First-principles data

intermetallic CuTaW2 (P4mm, tetragonal) | optB88-vdW | volume: 15.6 Å^3/atom
C15 YRh2 | PBEsol | volume: 17.2 Å^3/atom; vs experiment: volume 17.49 Å³/atom (diffraction)
cadmium copper sulfide CdCu2S2 (I4/mmm, tetragonal) | r2SCAN | volume: 16.6 Å^3/atom
defect chalcopyrite cadmium gallium selenide | PBEsol | volume: 25.3 Å^3/atom; vs experiment: volume 25.28 Å³/atom (diffraction)
PaIr3 (Pm-3m) | r2SCAN | volume: 16.8 Å^3/atom; vs experiment: volume 16.57 Å³/atom (diffraction)
V3TeI7 (Cm) | r²SCAN+U+rVV10 | volume: 33.2 Å^3/atom
TiAl3 (Cmmm) | PBEsol | volume: 15.9 Å^3/atom
chromium nickel phosphide CrNiP4 (P21212, orthorhombic) | r2SCAN | volume: 14.7 Å^3/atom
CaGeI4 (Pmma) | optB86b-vdW | volume: 37.9 Å^3/atom
Hg4Se3S (P-43m, cubic) | PET-OMAD-S (machine-learned potential) | volume: 27.9 Å^3/atom
intermetallic Ta2RuPt (I4/mmm, tetragonal) | BLYP | volume: 16.8 Å^3/atom
Sb3C16F9 (P3, trigonal) | r²SCAN+rVV10 | volume: 13.4 Å^3/atom
intermetallic Ti2TaRu3 (P4/mmm, tetragonal) | PBEsol | volume: 14.6 Å^3/atom
copper indium tin oxide CuInSnO4 (Pmc21, orthorhombic), under 5 GPa | r2SCAN | volume: 11.6 Å^3/atom
MoSi2-type Zr2Cu | r2SCAN | volume: 19.3 Å^3/atom; vs experiment: volume 19.33 Å³/atom (diffraction)
magnesium vanadium oxide Mg3VO4 (P4/mmm, tetragonal) | r2SCAN | volume: 9.5 Å^3/atom
intermetallic Pt2ZnAl3 (Pn-3m, cubic) | r²SCAN+rVV10 | volume: 17.0 Å^3/atom
KTaF6 (potassium hexafluorotantalate) (P42/mcm, tetragonal) | r2SCAN | volume: 16.8 Å^3/atom
Mg6Sb3As (Cm, monoclinic) | PET-OMAD-S (machine-learned potential) | volume: 24.5 Å^3/atom
intermetallic Rh2TlIn (Fm-3m, cubic) | r2SCAN | volume: 17.0 Å^3/atom
intermetallic RbNa2 (P4/nmm, tetragonal) | vdW-DF3-opt2 | volume: 52.5 Å^3/atom
intermetallic ThNiIn (P-62m, hexagonal) | r2SCAN | volume: 21.4 Å^3/atom
intermetallic In3Pb4 (R-3m, rhombohedral) | LDA | volume: 27.4 Å^3/atom
orthorhombic perovskite rubidium niobate | HSE06 | volume: 13.9 Å^3/atom; vs experiment: volume 13.63 Å³/atom (300 K, diffraction)
Sr2CuO3 (distrontium cuprate) (Immm, orthorhombic) | r2SCAN | volume: 14.5 Å^3/atom; vs experiment: volume 14.54 Å³/atom (diffraction)
silver subfluoride (Ag2F) | r2SCAN | volume: 14.8 Å^3/atom; vs experiment: volume 14.56 Å³/atom (diffraction)
holmium copper tin chloride HoCuSnCl6 (R-3, rhombohedral) | r2SCAN | volume: 29.3 Å^3/atom
GaP (gallium(III) phosphide), -1% biaxial strain parallel to (001) | PET-OMAD-S+D3(BJ) (machine-learned potential) | volume: 19.3 Å^3/atom; vs experiment: unstrained GaP (F-43m): volume 20.24 Å³/atom (diffraction)
Mg2Si (magnesium silicide) (Fm-3m, cubic), +2% [111] uniaxial strain | PET-OMAD-S (machine-learned potential) | volume: 21.3 Å^3/atom; vs experiment: unstrained Mg2Si (Fm-3m): volume 21.34 Å³/atom (diffraction)
Na2Te (sodium telluride) (Fm-3m, cubic), under 6 GPa | PET-OMat-S (machine-learned potential) | volume: 26.9 Å^3/atom; vs experiment: Na2Te (Fm-3m) at ambient pressure: volume 32.60 Å³/atom (diffraction)
Ba3YSb2O9 (Immm, orthorhombic) | r2SCAN | volume: 15.1 Å^3/atom
rubidium plutonium fluoride Rb2PuF6 (R-3m, rhombohedral) | r²SCAN+rVV10 | volume: 31.2 Å^3/atom